formula, space group, case, method, remark, result, experimental value
YCuZnAs2, P3m1, electrons, r2SCAN with spin–orbit coupling, "The undoped crystal's own electrons and holes change the coefficient by 10 μV/K or more up to 10¹⁸ per cm³ at 300 K, up to 10¹⁹ at 600 K and up to 10²⁰ at 900 K, and the second set's often at heavier doping and lower temperature too. Those values, of which some even have their sign reversed, hang on the gap, and on giving electrons and holes the same relaxation time. r2SCAN usually makes a gap too narrow. HSE06 gives these bands a gap of 0.37 eV", maximum S²σ/τ at room temperature 22 ×10¹⁰ W/(m K² s); maximum S²σ/τ at 600 K 60 ×10¹⁰ W/(m K² s); maximum S²σ/τ at 900 K 99 ×10¹⁰ W/(m K² s), -
MnNi2SnN, P4/mmm, -, HSEsol, -, net spin moment 0.55 μ_B/atom, -
silicon monoselenide, Cmc21, -, r2SCAN+rVV10 shifted to the HSE06 gap, -, theoretical absorption edge offset above Eg 0.14 eV; maximum theoretical PV efficiency for a 0.5-micrometer-thick absorber (direct absorption only) 27.9 %, -
C4H6N4O3S2, P-1, "(100) biaxial strain, ε = -1.5%", rVV10, doubtful, electron effective mass m* 2.99 m0, -
HgZnO2, R-3m, electrons, HSE06 with spin–orbit coupling, -, "S (300 K, doping 1e+18 cm⁻³) -386 uV/K; S (300 K, doping 1e+19 cm⁻³) -201 uV/K; S (300 K, doping 1e+20 cm⁻³) -114 uV/K; S (300 K, doping 1e+21 cm⁻³) -46 uV/K", -
HfZrN, P3m1, -, r²SCAN, -, average QTAIM atomic volume of Hf 18.8 Å³; average QTAIM atomic volume of Zr 16.3 Å³; average QTAIM atomic volume of N 12.2 Å³, -
CaPd2In, P63/mmc, -, r²SCAN, -, bulk modulus K 69 GPa, -
C6H8Cl2CuN4, P-1, -, r2SCAN+rVV10, -, E_form -0.15 eV atom⁻¹, -
HfMgTi2Bi2, I4mm, -, SevenNet-0 (machine-learned potential), -, elastic constant C44 8.39 GPa; νH 0.396; longitudinal wave velocity of the polycrystalline aggregate 3.096 km s⁻¹; transverse acoustic velocity vT in polycrystalline form 1.286 km s⁻¹; θD from elastic constants 151.8 K, -
YPtSb, F-43m, -, HSE, -, theoretical lowest direct bandgap 0.79 eV, band gap 0.16 eV (high-temperature resistivity)
LaAcAs2, R-3m, -, r2SCAN+rVV10, -, convex hull distance ΔE_hull 7 meV/atom; E_coh 5.35 eV atom⁻¹; calculated density 6.86 g/cm^3; formation energy per atom including spin-orbit coupling -1.800 eV atom⁻¹, -
Mg2VSbO6, R3, -, r²SCAN, -, magnesium phonon band centre 331 cm⁻¹; vanadium phonon band centre 292 cm⁻¹; antimony phonon band centre 241 cm⁻¹; oxygen phonon band centre 456 cm⁻¹, -
SrIr2P2, P3221, electrons, r2SCAN with spin–orbit coupling, "The undoped crystal's own electrons and holes change the coefficient by 10 μV/K or more up to 10¹⁸ per cm³ at 300 K, up to 10²⁰ at 600 K and up to 10²⁰ at 900 K, and the second set's often at heavier doping and lower temperature too. Those values hang on the gap, and on giving electrons and holes the same relaxation time. r2SCAN usually makes a gap too narrow. HSE06 gives these bands a gap of 0.51 eV", maximum S²σ/τ at room temperature 18 ×10¹⁰ W/(m K² s); maximum S²σ/τ at 600 K 39 ×10¹⁰ W/(m K² s); maximum S²σ/τ at 900 K 48 ×10¹⁰ W/(m K² s), -
MgFeGe, P4/nmm, -, "r2SCAN, with independent particles", -, imaginary part of the film's refractive index at 365 nm 2.32; index of refraction of the film at 365 nm 2.88, -
B2 RuAl, Pm-3m, -, vdW-DF2, -, E_form -0.66 eV atom⁻¹, formation enthalpy -124 kJ/mol (by direct synthesis calorimetry)
Na2InAlTe4, I-4, -, r2SCAN with spin–orbit coupling, -, valence-band spin splitting 12 meV; valence-band spin-splitting coefficient α 0.24 eV Å; CB spin splitting 0.00 meV; conduction-band spin-splitting coefficient α 0.10 eV Å, -
delafossite AgAlO2, R-3m, -2.4% uniaxial strain along [1-100], DSH, -, theoretical band-gap energy 3.28 eV, "unstrained AgAlO2 (3-layer polytype, R-3m): band gap 3.2 eV (powder, diffuse reflectance)"
K2MgRuH6, P-3m1, -, HSE, -, theoretical lowest direct bandgap 3.62 eV; theoretical band gap with SOC 3.53 eV, -
Cu2ZnSiSeS3, P1, temperature: 300, Boltzmann equation in r2SCAN, -, "orientation-averaged phonon thermal conductivity at room temperature from r²SCAN Boltzmann transport calculations 5.36 W/mK; minimum over directions of the r2SCAN lattice thermal conductivity (LTC) at room temperature 5.15 W/mK; lattice thermal conductivity anisotropy κ_max/κ_min at room temperature (r2SCAN) 1.08; mean fractional phonon linewidth ⟨Γ/ω⟩ at room temperature from r²SCAN 3.0 %; off-diagonal fraction κOD/κL at room temperature (BTE, r2SCAN) 2.07 %", -
cubic aluminum phosphide, -, Ti(Al), HSE, -, "zero-phonon line for electron capture in charge state +1 1.26 eV; lattice reorganization energy λ (e⁻ capture, initial q = +1) 0.21 eV; mean phonon energy Eph for capture of an electron by the +1 charge state 48 meV; lower bound on the HR factor for electron capture at charge +1 4.4; classical electron capture barrier for charge state +1 1.29 eV; luminescence band maximum for radiative capture of an electron by the defect with charge +1 1.04 eV", -
Na2Po, Fm-3m, -, r²SCAN, -, r2SCAN gap without SOC 1.86 eV, -
wulfenite (PbMoO4), I41/a, -, r²SCAN, -, calculated density 6.79 g/cm^3; formation energy ΔEcp relative to the most competing phases -87 meV/atom; E_coh 5.28 eV atom⁻¹, "density 6.78 g/cm³ (wulfenite, tetragonal, given as specific gravity)"
Ba2CeNiO5, Cmc21, -, r2SCAN+U, -, E_form -2.75 eV atom⁻¹, -
MnRh2Al3, P4/mmm, -, SOGGA, -, lowest q = 0 optical phonon frequency ν_opt (minus sign if imaginary) 128.0 cm⁻¹, -